Task: estimate the vdW-DF-C09 result for Bi2Te3-type diindium tritelluride [R3̄m].
Answer: calculated band gap 0.0 eV
As measured, In2Te3 (α, F-43m) has a band gap of 1.12 eV (thermal gap, Hall effect).

Task: estimate the rVV10 result for a 2D sheet of titanium ditelluride (TiTe₂) [R3̄m] (2 layers thick).
Answer: calculated band gap 0.0 eV
Measurements on bulk TiTe2 (P-3m1) find a band gap of 0 eV (metallic, no gap).

Q: What does HSE06 give for Cs2Cu2MgI6 [P21/m]?
A: The calculated band gap is 3.3 eV.

Q: What does v2-sregTM give for TiTaNbMo6 [P312] (+0.75% biaxial strain in the (0001) plane)?
A: The calculated band gap is 0.0 eV.